Q: What does r2SCAN+rVV10 give for Rb2CoCrS4 (Fddd)?
A: The formation energy from the elements is -1.0 eV/atom.

Task: estimate the r2SCAN+rVV10 result for CsAgB2Cl8 (P-3).
Answer: DOS-weighted average of E − E_VBM over occupied Cl 3p states -2.49 eV

Task: estimate the r2SCAN+rVV10 result for Ag6TeS2 (C2/m).
Answer: wavelength at the reflectance minimum 440 nm and reflectance at the dip minimum 29 %

Task: estimate the r2SCAN result for Ti3Pt3Zn2 (Immm) (remark: metallic, and in good metals electrons carry most of the heat).
Answer: bulk/shear modulus ratio 2.17, compressional wave velocity 4.94 km s⁻¹, shear-wave speed cs 2.64 km s⁻¹, average speed of sound 2.95 km s⁻¹, θ_Debye 357 K and minimum phonon thermal conductivity 0.94 W/mK

Q: What does PBE0 give for N on O's site next to a vacancy of O in cubic Sc2O3 (Ia-3) (remark: at or just beyond a band edge in HSE06)?
A: The (2−/−) thermodynamic transition level above the valence band edge is 6.10 eV and the (2−/−) thermodynamic transition level below the conduction band edge is 0.36 eV.

Q: What does r2SCAN+rVV10 shifted to the HSE06 gap give for RbRuS2 (C2/c)?
A: The n(0) is 3.21, the ion-clamped dielectric constant is 10.3, the RI at 589 nm is 2.61, the long-wavelength birefringence is 1.159, the Δn at 589 nm is 1.343 and the energy at which direct absorption first reaches 1 per micrometre is 1.14 eV.

Task: estimate the r2SCAN result for KNpF6 (P-31c).
Answer: ΔE to next CB (same spin) 0.00 eV, separation between Ec↑ and Ec↓ 0.50 eV, hole DOS effective mass 27 m_e, effective density of states at the valence band edge at 300 K 3.6e+21 per cm³, energy offset ΔE to the next same-spin valence band 0.00 eV and energy offset to the valence-band maximum of the other spin channel 2.75 eV

Task: estimate the rev-vdW-DF2 result for HfMoTe2SeS (P-3m1).
Answer: atomic volume 24 A^3/atom

Q: What does HSE06 give for hexagonal cesium manganese fluoride (P6_3/mmc)?
A: The theoretical lowest direct bandgap is 5.69 eV.

Q: What does HSE06 with spin–orbit coupling give for holes in the valence band of YWN3 (C2/c)?
A: The Seebeck coefficient at 900 K and a carrier concentration of 1e+18 cm⁻³ is 720 uV/K, the Seebeck coefficient at 900 K and a carrier concentration of 1e+19 cm⁻³ is 522 uV/K, the Seebeck coefficient at 900 K and a carrier concentration of 1e+20 cm⁻³ is 328 uV/K and the Seebeck coefficient at 900 K and a carrier concentration of 1e+21 cm⁻³ is 166 uV/K.

Q: What does r2SCAN+rVV10 give for Cs2CdBr4 (cesium tetrabromocadmate) (Pnma)?
A: The atomic volume is 39 A^3/atom.
Measurements on it find a volume of 40.60 Å³/atom (diffraction).

Task: estimate the r2SCAN result for MgPdIn4 (I4/mcm).
Answer: hyperbolic window width 0.00 eV and interband ε2 averaged over 800–2500 nm 54

Task: estimate the HSE06+D3 result for Ba2BiNbO6 (R-3).
Answer: theoretical band gap 3.1 eV
Experimentally, Ba2BiNbO6 (double perovskite, R-3) has a band gap of 2.8 eV (film, 300 K, UV-vis-NIR absorption).

Task: estimate the r2SCAN result for Ag6CrSiO8 (I4_1/amd) (at 300 K).
Answer: frequency ω at which the normalized cumulative κL of 100 nm grains reaches 50% 41 1/cm and frequency ω at which the normalized cumulative κL of 100 nm grains reaches 90% 280 1/cm

Q: What does r2SCAN give for CoNiCuAl3 (P3m1) (-0.8% biaxial strain in the (11-20) plane)?
A: The theoretical band gap is 0.0 eV.

Task: estimate the HSE06 result for ZrTe2S6 (C2/m).
Answer: theoretical monolayer bandgap Eg 1.55 eV